r²SCAN+rVV10 predicts that rhombohedral magnesium sulphate (MgSO₄) (R3̄, No. 148) has a shear modulus of 44 GPa and a Young's modulus of 102 GPa.

DFT (r2SCAN) gives monoclinic ordered In₁.₅Al₀.₅Te₃ (Pm, No. 6) a density of 4.39 g/cm³, an energy above competing phases of 12 meV/atom and a cohesive energy of 2.91 eV/atom.

DFT (PBE) predicts that tetragonal ZrFe₆Co₄Zn (P4̄m2, No. 115) has a calculated band gap of 0.00 eV.

DFT (PBEsol) predicts that hexagonal palladium monotelluride has a resistivity at 300 K of 21.8 μΩ cm. When it is measured, the resistivity is 61.7 μΩ cm (NiAs-type hexagonal, single crystal, 300 K, four-probe resistivity).

r²SCAN+rVV10 gives monoclinic barium sulfite (BaSO₃) (P2₁/m, No. 11) a shear modulus of 31 GPa and a Young's modulus of 78 GPa.

DFT (PBEsol) gives rhombohedral AlZrC₂ (R3̄m, No. 166) a resistivity times mean free path, ρλ (mean over directions) of 7.872 10⁻¹⁶ Ω m², a resistivity times mean free path, ρλ (in the basal plane) of 7.470 10⁻¹⁶ Ω m², a resistivity times mean free path, ρλ (along c) of 8.823 10⁻¹⁶ Ω m², a Poisson's ratio (Hill average) of 0.318, a longitudinal speed of sound in a polycrystal of 7.796 km/s and a transverse speed of sound in a polycrystal of 4.025 km/s.

WC+SOC gives cubic AuIn₂ (Fm3̄m, No. 225) (under an applied pressure of 4 GPa) a density of states within about 0.2 eV of the Fermi level of 0.327 states/eV per atom and a mean Fermi velocity of 11.29 10⁵ m/s.

DFT (PBEsol) predicts that a monoclinic GaBAl₂As₂Sb₂(010) slab (Cm, No. 8) (film 4.0 angstroms in thickness) has a surface energy of 0.54 J/m2.

DFT (PBEsol) gives osbornite (titanium mononitride) a resistivity at 300 K of 14.2 μΩ cm. Experimentally, it has a resistivity of 21.7 μΩ cm (face-centred cubic).

DFT (r2SCAN) predicts that Pd2ZnH2 (I4/mmm) has a volume of 9.8 Å³/atom.

DFT (PBEsol) predicts that α-quartz germanium oxide (P3₂21, No. 154) has an electron effective mass of 0.40 m_e.

hybrid DFT (HSE06) gives CrV2SbO8 (C2/m) a volume of 10.2 Å³/atom.